Computed values

compound  symmetry  case  theory  remark  result  lab value
Y₃IrCu₂Al₃ intermetallic  P6̄2m, #189  -  r2SCAN  metallic, and in good metals electrons carry most of the heat  κ_el at 300 K from the Wiedemann–Franz relation 7.7 W/(m·K); bulk-to-shear modulus ratio 2.70; P-wave velocity V_P 4.68 km/s; sound velocity v_T (shear mode) 2.33 km/s; average elastic wave velocity v_m 2.62 km/s; Debye temperature θ_D 290 K; lower limit of lattice thermal conductivity 0.72 W/(m·K)  -
La₃Pt₂ intermetallic  R3̄, #148  -  r2SCAN  metallic, and in good metals electrons carry most of the heat  κ_el at 300 K from the Wiedemann–Franz relation 3.4 W/(m·K); bulk-to-shear modulus ratio 5.14; P-wave velocity V_P 2.89 km/s; sound velocity v_T (shear mode) 1.14 km/s; average elastic wave velocity v_m 1.29 km/s; Debye temperature θ_D 126 K; lower limit of lattice thermal conductivity 0.31 W/(m·K)  -
Hf₂ZrRu₃ intermetallic  P4/mmm, #123  -  r2SCAN  metallic, and in good metals electrons carry most of the heat  κ_el at 300 K from the Wiedemann–Franz relation 120 W/(m·K); bulk-to-shear modulus ratio 2.00; P-wave velocity V_P 5.27 km/s; sound velocity v_T (shear mode) 2.88 km/s; average elastic wave velocity v_m 3.21 km/s; Debye temperature θ_D 372 K; lower limit of lattice thermal conductivity 0.93 W/(m·K)  -
C16 NiZr₂  I4/mcm, #140  -  r2SCAN  metallic, and in good metals electrons carry most of the heat  κ_el at 300 K from the Wiedemann–Franz relation 8.3 W/(m·K); bulk-to-shear modulus ratio 6.92; P-wave velocity V_P 4.49 km/s; sound velocity v_T (shear mode) 1.56 km/s; average elastic wave velocity v_m 1.78 km/s; Debye temperature θ_D 201 K; lower limit of lattice thermal conductivity 0.61 W/(m·K)  longitudinal speed of sound 4.3 km/s (tetragonal CuAl2-type, 300 K, ultrasonic sound velocity), transverse speed of sound 1.801 km/s (tetragonal CuAl2-type, 300 K, ultrasonic sound velocity), mean speed of sound 2.037 km/s (polycrystal, 295 K, Debye average of measured longitudinal and transverse speeds), Debye temperature 228 K (polycrystal, 295 K, from elastic constants, from measured room-temperature speeds of sound)
Ni₄GeSi₃  P2₁/m, #11  temperature: 300 K  r2SCAN  metallic, and in good metals electrons carry most of the heat; the lattice part leaves out scattering by electrons, so may be too high  PBEsol Wiedemann-Franz electronic thermal conductivity κ_el at 300 K 74 W/(m·K); κ_ph ∥ a 8.5 W/(m·K); κ_lat (b axis) 7.5 W/(m·K); lattice thermal conductivity along the c axis 7.7 W/(m·K)  -
titanium tungsten molybdenum boride (Ti₃WMo₂B₄)  Amm2, #38  -  r2SCAN  metallic, and in good metals electrons carry most of the heat  κ_el at 300 K from the Wiedemann–Franz relation 45 W/(m·K); bulk-to-shear modulus ratio 1.31; P-wave velocity V_P 7.96 km/s; sound velocity v_T (shear mode) 4.89 km/s; average elastic wave velocity v_m 5.40 km/s; Debye temperature θ_D 717 K; lower limit of lattice thermal conductivity 2.0 W/(m·K)  -
CoPt2  I4/mmm  -  r2SCAN  metallic, and in good metals electrons carry most of the heat  PBEsol Wiedemann-Franz electronic thermal conductivity κ_el at 300 K 180 W/(m·K); bulk-to-shear modulus ratio 2.42; P-wave velocity V_P 4.58 km/s; sound velocity v_T (shear mode) 2.36 km/s; average elastic wave velocity v_m 2.64 km/s; Debye temperature θ_D 326 K; lower limit of lattice thermal conductivity 0.89 W/(m·K)  -
magnesium titanium indium nitride (MgTi₄InN₂)  P6̄m2, #187  -  r2SCAN  metallic, and in good metals electrons carry most of the heat  κ_el at 300 K from the Wiedemann–Franz relation 11 W/(m·K); bulk-to-shear modulus ratio 1.42; P-wave velocity V_P 6.88 km/s; sound velocity v_T (shear mode) 4.15 km/s; average elastic wave velocity v_m 4.58 km/s; Debye temperature θ_D 560 K; lower limit of lattice thermal conductivity 1.4 W/(m·K)  -